r²SCAN predicts that Zr4Fe3Rh (Pmmm, No. 47) has a Vzz(Rh) of 3.70 ×10²¹ V/m² and a rhodium electric field gradient (EFG) asymmetry parameter of 0.27. HSE gives Cu3Sn (P6_3/mmc, No. 194) (+2% biaxial strain in (0001), no Poisson relaxation) a lowest Γ-point phonon frequency excluding acoustic modes (imaginary reported as negative) of 79.78 cm^-1. r2SCAN+U predicts that NiScGaO4 (Imma, No. 74) has a hole mass along the a-axis of 0.75 mₑ and a hole eff. mass (b direction) of 6.1 mₑ. r²SCAN gives PZT 80/20 (Cm, No. 8) (remark: signs depend on the cell's orientation) a lattice contribution to the linear electro-optic coefficient r11 of 9.05 pm/V, a lattice contribution to the linear electro-optic coefficient r53 of 6.37 pm/V, a lattice contribution to the linear electro-optic coefficient r33 of -6.64 pm/V, a lattice contribution to the linear electro-optic coefficient r42 of -4.93 pm/V, a lattice contribution to the linear electro-optic coefficient r23 of -4.63 pm/V and a lattice contribution to the linear electro-optic coefficient r31 of 2.91 pm/V. DD-RSH-CAM predicts that an O vacancy (VO) in alpha-lithium orthoborate (at (0.47, 0.14, 0.4) on a 4e lattice site) has a double donor level (2+/+) above Ev of 4.87 eV, a double donor level (2+/+) below Ec of 5.14 eV, a donor level (+/0) above Ev of 5.39 eV, a donor level (+/0) below Ec of 4.62 eV, an acceptor level (0/−) above Ev of 8.72 eV and an acceptor level (0/−) below Ec of 1.29 eV. r2SCAN shifted to the HSE06 gap gives ZnCr2Se4 (Fd-3m) a refractive index in the long-wavelength limit of 3.00, an optical dielectric constant of 9.00, a real part of the complex refractive index at 589 nm of 3.69, a direct absorption edge (α = 1 μm⁻¹) of 1.96 eV, a calculated excess of the optical onset over the energy gap of 0.78 eV and a direct absorption edge (α = 10 μm⁻¹) of 2.28 eV. Experiment gives it an electronic permittivity of 7.8 (antiferromagnetic distorted spinel, single crystal, Lorentz fit of infrared reflectivity up to 5000 cm-1). r²SCAN gives SrRu2S5 (Cmc2_1, No. 36) a cell volume per atom of 18 Å³/atom. r²SCAN gives the (10-10) surface of LiRhSe2 (P-3m1) (9.8 Å film) a mean distance to the closest neighbouring atom of 2.513 angstrom, a film thickness (nucleus to nucleus) of 8.493 angstrom and a minimum distance between any two atoms of 2.394 angstrom. MACE-MPA-0 (machine-learned potential) predicts that Co2Al2SiGe (Imma, No. 74) has a cell volume per atom of 14 Å³/atom. GGA-PBEsol gives Fe7Ga (Fm-3m, No. 225) (remark: doubtful: the cell isn't fully relaxed) a N(E) within ~0.2 eV of EF of 1.431 states/eV per atom, a degree of spin polarisation around EF of 14.74 %, a Voigt–Reuss–Hill shear modulus of 65.95 GPa, a Hill Young's modulus EH of 155.5 GPa, an elastic constant C11 of 121.5 GPa and an elastic constant C12 of 60.22 GPa. r²SCAN gives LaPdGa6 (P4/mmm, No. 123) a total e–ph coupling constant of 0.47, a relative contribution of the three lowest phonon branches to λ of 28 %, a superconducting critical temperature Tc of 0.56 K, a superconducting Tc from anisotropic theory of 0.56 K, a McMillan superconducting critical temperature of 0.66 K and an Allen–Dynes Tc of 0.68 K. r²SCAN gives Ti4Ru7Sb6 (Im-3m, No. 229) a Vzz(Ti) of 9.30 ×10²¹ V/m², a titanium electric field gradient (EFG) asymmetry parameter of 0.00, a magnitude of e²qQ/h at the Ti site of 55.6 MHz, a highest zero-field quadrupole resonance frequency of the Ti nuclei of 11.9 MHz, a Vzz(Sb) of -0.20 ×10²¹ V/m² and an antimony electric field gradient (EFG) asymmetry parameter of 0.00. r²SCAN gives Sc2Ni3B6 (Cmmm) a minimum B–B interatomic distance of 1.67 angstrom, a nearest-neighbour Ni–B distance of 2.06 angstrom and a nearest-neighbour Sc–B distance of 2.63 angstrom. rVV10 gives Be2Cl3I (Cm, No. 8) a lowest Γ-point phonon frequency excluding acoustic modes (imaginary reported as negative) of 57.92 cm^-1. SevenNet-l3i5 (machine-learned potential) predicts that In2NSb (P3m1, No. 156) has a cell volume per atom of 23 Å³/atom. r²SCAN predicts that Ta2Cr3Mn (R-3m, No. 166) (same cell size and shape as Ta2V3Mn) has a N(E) within ~0.2 eV of EF of 1.462 states/eV per atom.